Computed values

crystal  symmetry  system  method  remark  result  measured
Zr2SiAsTe2  Pccm  -  r²SCAN+rVV10  -  mean atomic volume 23.3 Å3/atom  -
BaTaVN4  I-4  spin-paired calculation  r²SCAN  -  E_f -1.23 eV/atom  -
KPdVF6  R3  -  r²SCAN+U  -  magnetic moment 0.00 Bohr magnetons per atom  -
LuSBr  Pmmn  -  optB86b-vdW  -  magnetic moment 0.00 Bohr magnetons per atom  -
MnMoI6  P312  -  r²SCAN+U+rVV10  -  density ρ 5.35 g/cc; DOS at E_F 0.72 per eV per atom  -
L12 LuAl3  Pm-3m  -  PET-OMAD-S (machine-learned potential)  -  Voigt–Reuss–Hill shear modulus 54.80 GPa; VRH-averaged elastic modulus E 128.4 GPa; c11 128.1 GPa; c12 33.73 GPa; c44 60.56 GPa; Poisson's ratio ν_H in the Hill approximation 0.172  -
hexagonal antiperovskite Ba3NSb  -  (11-20) surface, thickness t = 7.6 Å  GGA-PBE  -  E_vac − E_CBM 2.05 eV  -
C14 HfAl2  P63/mmc  neutral Hf vacancy, 36-atom cell  GGA-PBEsol  doubtful: the average over energy may be far from the value at the Fermi level itself, and can even change the other way  mean density of states in a window of roughly ±0.4 eV centred on E_F 0.355 states/eV per atom  -
LaAl2Sb2  P-3m1  at the lattice parameters of LaAl2Ge2  GGA-PBE  -  mean density of states in a window of roughly ±0.2 eV centred on E_F 0.597 states/eV per atom  -
cubic BAs  -  -  HSE06@PBE  -  theoretical min. direct gap 4.109 eV  smallest direct gap = 4.12 eV (zinc blende, 300 K, spectroscopic ellipsometry)
BeAl2O4  I-42d  -  r²SCAN  -  density ρ 3.23 g/cc; E_coh 6.33 eV/atom  BeAl2O4 (orthorhombic, Pnma): density = 3.65 g/cm³ (298 K)
GeF2  Pnma  -  PBE+D3(BJ)  -  theoretical bandgap 4.14 eV  -
CuWAl6  P4/mmm  -  GGA-PBEsol  -  mean atomic volume 14.9 Å3/atom  -
TaO2(ClO2)  C2  -  r²SCAN, of the electrons alone, at long wavelengths  -  birefringence 0.507; refractive index 2.006  -
Li2Ni4AlSi  P4/mmm  -  r²SCAN  -  magnetic moment 0.00 Bohr magnetons per atom  -
yavapaiite-type BaGe(PO4)2  -  -  GGA-PBE  -  magnetic moment 0.00 Bohr magnetons per atom  -
CaSnN2  R-3m  -  GGA-PBEsol  -  lowest ω_opt(Γ) (< 0 if imaginary) 76.60 cm-1  -
LuNiAl2  Cmcm  -  GGA-PBE  -  bulk modulus B 99 GPa  -
wurtz-stannite Li2CdSnS4  -  -  GGA-PBE  -  density ρ 3.32 g/cc; energy above the convex hull of competing phases -21 meV atom⁻¹; E_coh 3.30 eV/atom  -
rock-salt SrO  Fm-3m  -0.5% biaxial strain in the (111) plane  HSE06@PBE  -  theoretical bandgap 5.02 eV  unstrained SrO (Fm-3m): band gap = 6.0 eV
RhCuIn2  P4/mmm  -  GGA-PBEsol  -  (ρλ)_avg over directions 11.29 10⁻¹⁶ Ω m²; ρλ perpendicular to the c-axis 13.09 10⁻¹⁶ Ω m²; product of resistivity and electron mean free path along the c direction 8.856 10⁻¹⁶ Ω m²; Poisson's ratio ν_H in the Hill approximation 0.403  -
KBaGe3Te  Cmcm  wavelength: 633, thickness: 10  r²SCAN+rVV10  -  plasma energy (minimum over polarisation directions) 0.68 eV; intermediate principal plasma energy normalized to the largest 0.20; reflectance at 633 nm 46 %; plasmonic figure of merit −ε′/ε″ at 633 nm 0.00; L* value 69; colour coordinate a* 6  -
CaFe2AsN  Cmcm  double counting: fixed, kelvin: 600  PBEsol+DMFT at 600 K with a fixed double counting, paramagnetic  -  charge gap of the paramagnetic DMFT solution 0.0 eV; DFT+DMFT mass enhancement factor 2.4; linear specific-heat coefficient γ (DMFT, per f.u.) 27.2 mJ/(mol K²); DMFT long-time local moment along one axis in the paramagnetic state, maximum over sites 1.2 Bohr magnetons; highest DMFT-calculated instantaneous local moment along the quantization axis 2.14 Bohr magnetons  -
VMn3B4  Pm  -  r²SCAN  -  maximum on-site magnetic moment 2.30 Bohr magnetons; volume magnetization μ_0M 1.10 T; Fermi-level spin polarization magnitude 43 %; energy by which FM order is favored over the best competing order 34 meV per magnetic atom  -